Simulation summary

HSE06+D3 gives ilmenite TiSnO$_{3}$ a K$_{HSE06}$ of 53 GPa, a shear modulus (HSE06) of 34 GPa and a modulus of elasticity (HSE06) of 85 GPa. As measured, TiSnO3 (R-3) has a bulk modulus of 23 GPa (synchrotron powder diffraction in a diamond anvil cell to 19 GPa).